First-principles data

formula	symmetry	system	method	remark	result	experiment
Ba3In2Sn7	R-3m, rhombohedral	-	r2SCAN	-	E above hull 132 meV/atom; E_coh per atom 3.22 eV per atom; density of states at the Fermi level 0.41 per eV per atom; unrenormalised electronic heat capacity coefficient 11.6 mJ/(mol K²); mass density 6.36 g/cc; ΔH_f (incl. SOC) -0.410 eV per atom	-
FeCo2B	Pnma, orthorhombic	-	r2SCAN	-	phonon entropy at 50 K 3.2 J/(mol K); phonon entropy at 100 K 19.2 J/(mol K); phonon entropy at 200 K 56.8 J/(mol K); phonon entropy at 298 K 87.6 J/(mol K); phonon entropy at 600 K 150.4 J/(mol K); phonon entropy at 1000 K 200.0 J/(mol K)	-
LaSc8	I4/mmm, tetragonal	-	r2SCAN	-	E above hull 99 meV/atom; E_coh per atom 3.92 eV per atom; density of states at the Fermi level 1.16 per eV per atom; unrenormalised electronic heat capacity coefficient 24.48 mJ/(mol K²); mass density 3.49 g/cc	-
DyRhBi	P-62m, hexagonal	-	r2SCAN	4f levels left out	E above hull 0.0 meV/atom; density of states at the Fermi level 0.50 per eV per atom; unrenormalised electronic heat capacity coefficient 3.51 mJ/(mol K²); mass density 11.91 g/cc; ΔH_f (incl. SOC) -0.809 eV per atom	-
NiTa4Te4	Pbam	-	r2SCAN+rVV10	-	E above hull 0.0 meV/atom; E_coh per atom 5.75 eV per atom; density of states at the Fermi level 0.74 per eV per atom; unrenormalised electronic heat capacity coefficient 15.75 mJ/(mol K²); mass density 9.28 g/cc; ΔH_f (incl. SOC) -0.388 eV per atom	-
YPt4In	F-43m, cubic	-	r2SCAN	-	E above hull 42 meV/atom; E_coh per atom 5.74 eV per atom; density of states at the Fermi level 0.59 per eV per atom; unrenormalised electronic heat capacity coefficient 8.28 mJ/(mol K²); mass density 14.96 g/cc; ΔH_f (incl. SOC) -0.845 eV per atom	-
YMnAu4	P4/mmm	-	r2SCAN	-	E above hull 55 meV/atom; E_coh per atom 4.07 eV per atom; density of states at the Fermi level 0.30 per eV per atom; unrenormalised electronic heat capacity coefficient 4.32 mJ/(mol K²); mass density 13.61 g/cc; ΔH_f (incl. SOC) -0.574 eV per atom	-
Ti3Ta2Nb2	C2/m	-	r2SCAN	-	E above hull 55 meV/atom; E_coh per atom 6.07 eV per atom; density of states at the Fermi level 1.24 per eV per atom; unrenormalised electronic heat capacity coefficient 20.51 mJ/(mol K²); mass density 9.23 g/cc; ΔH_f (incl. SOC) 0.048 eV per atom	-
YZr2Ga2	P4/mbm, tetragonal	-	r2SCAN	-	E above hull 101 meV/atom; E_coh per atom 4.77 eV per atom; density of states at the Fermi level 0.79 per eV per atom; unrenormalised electronic heat capacity coefficient 9.25 mJ/(mol K²); mass density 6.38 g/cc	-
BaNiRhSb2	I-4m2, tetragonal	-	r2SCAN	-	E above hull 64 meV/atom; E_coh per atom 4.09 eV per atom; density of states at the Fermi level 0.75 per eV per atom; unrenormalised electronic heat capacity coefficient 8.80 mJ/(mol K²); mass density 7.48 g/cc; ΔH_f (incl. SOC) -0.644 eV per atom	-
MoMnIrGe	F-43m, cubic	-	r2SCAN	-	E above hull 97 meV/atom; E_coh per atom 5.21 eV per atom; density of states at the Fermi level 0.32 per eV per atom; unrenormalised electronic heat capacity coefficient 3.04 mJ/(mol K²); mass density 12.29 g/cc; ΔH_f (incl. SOC) -0.235 eV per atom	-
Ta4AlC3 MAX phase	-	-	r2SCAN	-	phonon entropy at 50 K 11.2 J/(mol K); phonon entropy at 100 K 49.6 J/(mol K); phonon entropy at 200 K 120.8 J/(mol K); phonon entropy at 298 K 176.8 J/(mol K); phonon entropy at 600 K 296.8 J/(mol K); phonon entropy at 1000 K 393.6 J/(mol K)	-
Cs2RaZn3F12	R-3m, rhombohedral	-	r2SCAN	-	E above hull 11 meV/atom; E_coh per atom 3.69 eV per atom; density of states at the Fermi level 0.22 per eV per atom; unrenormalised electronic heat capacity coefficient 9.4 mJ/(mol K²); mass density 5.09 g/cc; ΔH_f (incl. SOC) -2.703 eV per atom	-
spinel HgIn2S4	-	-	r2SCAN	-	constant-volume heat capacity (Cv, 50 K) 54.6 J/(mol K); constant-volume heat capacity (Cv, 100 K) 103.6 J/(mol K); constant-volume heat capacity (Cv, 200 K) 148.4 J/(mol K); constant-volume heat capacity (Cv, 298 K) 161.7 J/(mol K); constant-volume heat capacity (Cv, 600 K) 171.5 J/(mol K); constant-volume heat capacity (Cv, 1000 K) 173.6 J/(mol K)	-
Sn2TiSe4Te2	C2/m, monoclinic	-	PBEsol+DMFT	-	Sommerfeld constant 7.893 mJ/(mol K²)	-
Y3Ni3Cd2N2	R-3m	-	PBEsol+DMFT	-	Sommerfeld constant 11.84 mJ/(mol K²)	-
V2Pt3S4Se6	P3m1, trigonal	+1.5% biaxial strain in (0001), no Poisson relaxation	PBEsol+DMFT	-	Sommerfeld constant 134.46 mJ/(mol K²)	-
IrRhZnGa	F-43m, cubic	-	PBEsol+DMFT	-	Sommerfeld constant 2.504 mJ/(mol K²)	-
LaNiIr	C2/m, monoclinic	-	r2SCAN	-	E above hull 80 meV/atom; E_coh per atom 5.73 eV per atom; density of states at the Fermi level 0.44 per eV per atom; unrenormalised electronic heat capacity coefficient 3.12 mJ/(mol K²); mass density 11.46 g/cc; ΔH_f (incl. SOC) -0.494 eV per atom	-
PbZr4S8	R-3m, rhombohedral	-	r2SCAN+rVV10	-	E above hull 39 meV/atom; E_coh per atom 5.60 eV per atom; density of states at the Fermi level 0.40 per eV per atom; unrenormalised electronic heat capacity coefficient 12.2 mJ/(mol K²); mass density 4.30 g/cc; ΔH_f (incl. SOC) -1.608 eV per atom	-
MgAg3Au4	I4/mmm, tetragonal	-	r2SCAN	-	E above hull 13 meV/atom; E_coh per atom 3.22 eV per atom; density of states at the Fermi level 0.27 per eV per atom; unrenormalised electronic heat capacity coefficient 5.20 mJ/(mol K²); mass density 13.63 g/cc; ΔH_f (incl. SOC) -0.222 eV per atom	-
HfZrMo4	F-43m	-	PBEsol+DMFT	-	Sommerfeld constant 7.878 mJ/(mol K²)	-
Mn3Si	P63/mmc, hexagonal	-	PBEsol+DMFT	not the ground state	Sommerfeld constant 49.56 mJ/(mol K²)	Mn3Si (Fm-3m): Sommerfeld coefficient 68.8 mJ/(mol K²) (roughly, at low temperatures, from the heat capacity, on a polycrystal)
Y6CO2N3	C2/m	-	r2SCAN	-	E above hull 0.0 meV/atom; E_coh per atom 6.57 eV per atom; density of states at the Fermi level 0.13 per eV per atom; unrenormalised electronic heat capacity coefficient 3.7 mJ/(mol K²); mass density 5.84 g/cc	-